## cubic SrF2 [Fm-3m]
DFT-LDA results
softest optical mode frequency at q = 0 (negative if unstable): 240.4 cm^-1

## tetragonal silver thiogallate [I4̄2d], on the lattice of AgGaSe2
DFT (PBEsol) results
calculated smallest direct gap: 0.549 eV
experimental value: unstrained AgGaS2 (I-42d): band gap = 2.56 eV

## cubic indium(III) phosphide [F4̄3m]
rSCAN results
atomic volume: 25.6 A^3/atom
experimental value: volume = 25.27 Å³/atom (diffraction)

## Cs2(NO2)Cl [Pmm2]
HSE06+D3 results
calculated bandgap energy: 4.08 eV

## rhombohedral aluminium carbide, at 4 GPa
r2SCAN meta-GGA results
calculated bandgap energy: 1.68 eV
experimental value: Al4C3 (R-3m) at ambient pressure: band gap = 2.3 eV (single crystal, optical absorption)

## hcp Y [P63/mmc], +1% biaxial strain in the (0001) plane
MEAM (force field) results
atomic volume: 33.6 A^3/atom
experimental value: unstrained Y (P63/mmc): volume = 33.01 Å³/atom (diffraction)

## tetragonal TaW₂ [I4/mmm]
DFT (PBEsol) results
stiffness matrix element C13: 192.2 GPa
stiffness matrix element C33: 456.5 GPa
stiffness matrix element C44: 122.9 GPa
VRH Poisson's ratio: 0.303
longitudinal wave velocity of the polycrystalline aggregate: 4.949 km/s
polycrystalline shear wave velocity: 2.631 km/s

## rhombohedral Ge₂Si₇Cl [R3̄m]
r2SCAN+rVV10 results
calculated bandgap energy: 0.76 eV

## Na2Co(SeO4)2·2H2O [P-1]
r2SCAN+U results
calculated density: 3.46 g cm⁻³
formation energy with respect to competing phases: -22 meV/atom

## TlScS2 [P63/mmc]
r2SCAN+rVV10 results
formation energy from the elements: -1.61 eV atom⁻¹

## trigonal HfWN [P3m1], on the lattice of HfWC
r2SCAN meta-GGA results
electrical resistivity at 300 K: 32.7 uOhm cm

## tetragonal Zr₂Bi [I4/mmm]
r2SCAN+rVV10 results
max. atomic moment: 0.22 μ_B
saturation magnetization: 0.00 T
unsigned degree of spin polarisation at E_F: 0.0 %
energy by which FM order is favored over the best competing order: -6 meV per magnetic atom

## monoclinic CrOsO₄ [P2/c]
r2SCAN meta-GGA results
calculated density: 8.31 g cm⁻³
cohesive energy (E_coh): 5.49 eV atom⁻¹

## Li13Pd3 [P4/nmm]
r2SCAN meta-GGA results
total magnetic moment per atom: 0.00 Bohr magnetons per atom

## BaNiC2 [Amm2]
r2SCAN meta-GGA results
total magnetic moment per atom: 0.00 Bohr magnetons per atom

## C6H3N2Br5 [P1]
PBE+D3 results
formation energy from the elements: 0.21 eV atom⁻¹